DFT results

Cs2PdSe2 (Immm)
functional: r2SCAN + SOC
spin-splitting energy ΔE (VB): 0.00 meV
linear spin-splitting coefficient for holes: 0.00 eV Å
conduction-electron spin splitting: 0.00 meV
k-linear conduction-band spin-splitting coefficient: 0.00 eV Å

tetragonal AgErS₂ (No. 109), holes
functional: HSE
900 K Seebeck coefficient when doped to 1e+18 carriers per cubic centimeter: 688 uV/K
900 K Seebeck coefficient when doped to 1e+19 carriers per cubic centimeter: 490 uV/K
900 K Seebeck coefficient when doped to 1e+20 carriers per cubic centimeter: 293 uV/K
900 K Seebeck coefficient when doped to 1e+21 carriers per cubic centimeter: 104 uV/K

Sr2Cu3O4Br2 (I4/mmm), (001) surface, ending in half a plane of Br over Sr
functional: r²SCAN
isotropic part of the surface stress tensor (positive for tension): 0.4 N/m

rhombohedral Fe₈NbY₃ (No. 160)
functional: r²SCAN
volume per atom: 15.9 Å³ per atom

rhombohedral ZnMg₂TeO₆ (No. 146)
functional: r²SCAN
11 component of the elastic stiffness tensor in Voigt notation: 271 GPa
12 component of the elastic stiffness tensor in Voigt notation: 117 GPa
13 component of the elastic stiffness tensor in Voigt notation: 77.7 GPa
33 component of the elastic stiffness tensor in Voigt notation: 242 GPa
44 component of the elastic stiffness tensor in Voigt notation: 50.2 GPa
14 component of the elastic stiffness tensor in Voigt notation: 23.0 GPa

triclinic C₈H₁₆N₂O₃ (No. 2)
functional: r2SCAN+rVV10
mean C Bader volume: 7.6 Å3
mean H Bader volume: 5.3 Å3
mean O Bader volume: 18.0 Å3
mean N Bader volume: 13.2 Å3

zircon (ZrSiO₄), n-type carriers
functional: HSE06 + SOC
600 K Seebeck coefficient when doped to 1e+18 carriers per cubic centimeter: -830 uV/K
600 K Seebeck coefficient when doped to 1e+19 carriers per cubic centimeter: -632 uV/K
600 K Seebeck coefficient when doped to 1e+20 carriers per cubic centimeter: -433 uV/K
600 K Seebeck coefficient when doped to 1e+21 carriers per cubic centimeter: -235 uV/K

ScZr16Si7 (I422)
functional: r²SCAN
E_f: -0.67 eV atom⁻¹

MgZnO2 (P4/mmm)
functional: GW (G0W0 from r2SCAN)
calculated minimum vertical band gap: 5.041 eV
measured: MgZnO2 (alloy, P63mc): band gap 4.5 eV (film)

hexagonal Nb₃TaTe₈ (No. 187)
functional: r2SCAN+rVV10
ρ: 7.45 g/cm3

tetragonal AuIrZr₂ (No. 123)
functional: r²SCAN
total ms (with SOC): 0.29 μB per formula unit

tetragonal CuRhSi (No. 129)
functional: r²SCAN
principal component of the electric field gradient at the silicon site: -0.41 ×10²¹ V/m²
ηQ(Si): 0.00

orthorhombic Al₃Rh₅ (No. 65)
functional: PET-OMat-S (machine-learned potential)
E_f: -0.74 eV atom⁻¹

orthorhombic RhLaSi₂ (No. 63)
functional: r²SCAN
real part of the dielectric function at 633 nm: 0.96
Im(ε) at 633 nm: 15

tetragonal Rh₂NiMgB (No. 123)
functional: r²SCAN
calculated band-gap energy: 0.00 eV

a-In₂O₃–SnO₂–ZnO (63.3 mol% In₂O₃, 13 mol% SnO₂, 23.7 mol% ZnO)
functional: r2SCAN+rVV10
remark: a learned potential made the glass
clamped-ion relative permittivity: 4.57
ε_static: 17.1

α-potassium octahydridotriborate, n-type carriers
functional: r2SCAN + SOC
300 K Seebeck coefficient when doped to 1e+18 carriers per cubic centimeter: -684 uV/K
300 K Seebeck coefficient when doped to 1e+19 carriers per cubic centimeter: -486 uV/K
300 K Seebeck coefficient when doped to 1e+20 carriers per cubic centimeter: -294 uV/K
300 K Seebeck coefficient when doped to 1e+21 carriers per cubic centimeter: -126 uV/K

Zr₅Si₃(101̄0) (P6₃/mcm)/PrScO₃(100) (Pnma) interface
functional: r2SCAN+rVV10
remark: this method failed a lab check: work of separation
W_sep: 2.34 J m-2

tetragonal InNbTa (No. 107)
functional: PET-OMat-S (machine-learned potential)
c44: 84.35 GPa
ν (Hill average): 0.302
longitudinal sound velocity vl (polycrystalline): 4.447 km s⁻¹
S-wave velocity of the polycrystalline material: 2.369 km s⁻¹
Debye temperature from elastic constants: 293.0 K

Cs2SiAs2 (Ibam)
functional: r2SCAN+rVV10
mean Cs Bader volume: 40.4 Å3
mean Si Bader volume: 13.8 Å3
mean As Bader volume: 40.1 Å3

monoclinic Nb₂NiMg₂O₈ (No. 15)
functional: r²SCAN
remark: the magnetic order is undecided
maximum magnetic moment on an individual atom: 1.65 Bohr magnetons
magnetisation μ0M: 0.16 T
ferromagnetic stabilization energy relative to the lowest competing magnetic order: 0.0 meV per magnetic atom

tetragonal AgBa₂O₂F₂ (No. 139)
functional: r²SCAN
volume-normalised absorption cross-section of a small spherical particle in water over 400–700 nm: 6.6 μm²/μm³
volume-normalised absorption cross-section of a small spherical particle in water over 700–1350 nm: 30 μm²/μm³

Rb2TeS2 (Cmc21)
functional: r2SCAN+D4
conduction-band effective mass: 0.56 m0

orthorhombic NiScB₂ (No. 62)
functional: r²SCAN
E_f: -0.64 eV atom⁻¹

MgF₂(100) (P4₂/mnm)/ZrN(100) (Fm3̄m) interface
functional: r2SCAN+rVV10
remark: this method missed its lab check
film's static dielectric constant along the surface normal: 5.32

NaCl-type neptunium monoselenide, 237Np Mössbauer resonance
functional: r2SCAN+rVV10
δ(Np) relative to NpAl₂: 30 mm/s

Lu3Au3Sb4 (I-43d), at 600 K
functional: r²SCAN
heat-carrier mean free path (median): 18 nm
v_median of heat-carrying phonons: 1.7 km s⁻¹
thermal-conductivity-weighted median phonon lifetime: 9.4 ps

Sc(OH)Br2·5H2O (P-1)
functional: r2SCAN+rVV10
principal component of the electric field gradient at the scandium site: 3.34 ×10²¹ V/m²
ηQ(Sc): 0.36
abs(CQ) for Sc: 17.8 MHz
highest Sc NQR frequency: 3.76 MHz

tetragonal Al₃GaIn₄Ba₂ (No. 115)
functional: r²SCAN
plasma energy ħω_p: 3.43 eV
root-mean-square Fermi velocity: 7.43 ×10⁵ m/s
resistivity–mean free path product (ρλ): 33.6 ×10⁻¹⁶ Ω m²
lowest Drude plasma frequency: 1.91 eV
largest intraband plasma frequency: 3.98 eV
ρλ product along the best axis: 25.6 ×10⁻¹⁶ Ω m²

CuInHfSeS2 (Cmcm)
functional: r²SCAN
mean Cu Bader volume: 12.7 Å3
mean In Bader volume: 27.1 Å3
mean Hf Bader volume: 12.6 Å3
mean Se Bader volume: 26.4 Å3
mean S Bader volume: 27.1 Å3

monoclinic TiZr₂C₂ (No. 12)
functional: r²SCAN
shear modulus G: 120 GPa
tensile modulus: 293 GPa
Poisson's ratio σ: 0.22
ρ: 5.80 g/cm3
inverse volume compressibility: 173 GPa
AU: 0.08

Ti2Ir3Zn2 (C2/m)
functional: r²SCAN
shear modulus G: 69.7 GPa
tensile modulus: 183 GPa
Poisson's ratio σ: 0.31
ρ: 12.8 g/cm3
inverse volume compressibility: 146 GPa
AU: 1.3